[r2SCAN] Ti5WMn4 (P4/mmm, #123): volume per atom = 15.1 A^3/atom
[r2SCAN] rock-salt lead(II) selenide (Fm-3m, #225): volume per atom = 29.5 A^3/atom; vs measured: volume = 28.67 Å³/atom (298 K, diffraction)
[PET-OMAD-S (machine-learned potential)] GaAl3N2As2 (Cmm2, #35): volume per atom = 15.9 A^3/atom
[r2SCAN] VWRu2 (P4/mmm, #123): volume per atom = 14.1 A^3/atom
[rev-vdW-DF2] HfTiSe4 (C2/m): volume per atom = 23.2 A^3/atom
[AM05] Cu2ZnBr4 (P-42m, #111), at 4.5 GPa: volume per atom = 22.3 A^3/atom
[r2SCAN] TaCr (P63/mmc, #194): volume per atom = 15.0 A^3/atom
[r2SCAN] K3Cu8Te2S4 (C2/m, #12): volume per atom = 19.8 A^3/atom